Computed values

Task: estimate the r2SCAN with HSE06 band edges result for a Sb_Ge center in F6GeK2 (P-3m1, No. 164).
Answer: E_ZPL (hole capture, initial charge 0) 5.61 eV, relaxation energy E_rel (hole capture, initial charge 0) 1.98 eV, mean phonon energy E_ph for capture of a hole by the 0 charge state 61 meV, lower-bound Huang-Rhys factor for capture of a hole by the defect with charge 0 32.4 and luminescence peak if a centre of charge 0 captures a hole radiatively 3.63 eV

Q: What does DFT (r2SCAN) give for Ho2S4Sr (Pnma, No. 62)?
A: The electron effective mass along b is 0.30 mₑ, the electron m* (∥ c) is 0.67 mₑ and the a-axis electron effective mass is 1.1 mₑ.

Task: estimate the hybrid DFT (HSE06) result for SSeU (Pnma, No. 62) (+1.5% axial strain along [100] at fixed cross-section) (remark: doubtful).
Answer: computed band gap E_g 0.27 eV

As measured, Cl5Ta (C2/m) has a density of 3.68 g/cm³ (given as specific gravity) and a formation enthalpy of -859 kJ/mol (monoclinic, 298 K).
Q: What does r2SCAN+rVV10 give for Cl5Ta (C2/m, No. 12)?
A: The E_hull is 0.0 meV per atom, the cohesive energy E_c is 4.14 eV atom⁻¹, the crystal density is 3.80 g/cm³ and the E_form (SOC) is -1.652 eV atom⁻¹.

Task: estimate the DFT (r2SCAN) result for AcGaPd (P-6m2, No. 187).
Answer: unscreened plasma frequency 4.87 eV, r.m.s. Fermi speed 5.78 ×10⁵ m/s, ρ·λ 12.9 ×10⁻¹⁶ Ω m², minimum unscreened plasma frequency 4.51 eV, maximum plasma frequency 5.04 eV and product of bulk resistivity and mean free path (ρ_0λ) along the optimal axis 11.8 ×10⁻¹⁶ Ω m²

In the lab, As2Ru (Pnnm) shows a volume of 16.61 Å³/atom (diffraction).
Q: What does DFT (r2SCAN) give for marcasite-type As2Ru (Pnnm, No. 58)?
A: The cell volume per atom is 16.9 Å³ per atom.

Q: What does r2SCAN+rVV10 give for GaSb(110) deposited on ferroelectric orthorhombic HfO2(110)?
A: The work per unit area to separate the interface into two free surfaces is 0.667 J/m^2, the smallest cross-interface atomic separation is 1.85 Å and the interface dipole potential step ΔV is 1.91 eV.

Task: estimate the DFT (r2SCAN) result for Ta9NbO25 (I-4).
Answer: highest linear electro-optical (Pockels) coefficient 0.57 pm/V, maximum electro-optic figure of merit n³r 5.67 pm/V and max. EO figure of merit n³r/ε_r (ε_r parallel to the field) 0.17 pm/V

Q: What does DFT (r2SCAN) give for CoGaY4 (C2/c, No. 15)?
A: The single-crystal elastic constant C46 is 0.6 GPa.

Task: estimate the r2SCAN shifted to the HSE06 gap result for LiBa3RuIrO9 (P63mc).
Answer: computed absorption onset relative to the band gap 0.14 eV, direct optical absorption onset E_onset at 10 μm⁻¹ 1.97 eV and maximum theoretical PV efficiency for a 0.5-micrometer-thick absorber (direct absorption only) 22.9 %

Task: estimate the DFT (r2SCAN) result for Bi2Mo4O16Sr (C2/c, No. 15).
Answer: modulus of the bismuth nuclear quadrupole coupling e²Qq/h 89.5 MHz and highest Bi NQR frequency 14.6 MHz

Task: estimate the r2SCAN+rVV10 with HSE06 band edges result for W0.75Mo0.25Se2/ZrSe2 bilayer (remark: this method failed a lab check: barrier for holes).
Answer: valence band offset ΔE_v (positive if lower in W0.75Mo0.25Se2) -0.595 eV

Task: estimate the DFT (r2SCAN) result for Ga2Se2S (Cc) (at 600 K).
Answer: frequency at 50% cumulative lattice thermal conductivity for 100 nm grains 40 cm-1 and frequency at 90% cumulative lattice thermal conductivity for 100 nm grains 106 cm-1

Q: What does r2SCAN+U+rVV10 give for AcI8Mn2 (C2/m, No. 12)?
A: The E_hull is 156 meV per atom, the crystal density is 4.39 g/cm³ and the E_form (SOC) is -0.964 eV atom⁻¹.

Task: estimate the DFT (r2SCAN) result for Co4MgSc (F-43m, No. 216).
Answer: average Bader volume per Sc atom 10.8 Å3, average Bader volume per Mg atom 5.6 Å3 and average Bader volume per Co atom 16.1 Å3

Q: What does DFT (r2SCAN) give for Ge2LiPdTh (I-4m2, No. 119)?
A: The unscreened plasma energy of the conduction electrons is 3.70 eV, the minimum principal-axis bare plasma energy ħω_p,min is 3.43 eV, the first (lowest) plasmon energy is 15.60 eV, the percentage of solar radiation absorbed by an opaque slab is 49 %, the VLT (10 nm film) is 27 % and the bandwidth of hyperbolic dispersion is 0.00 eV.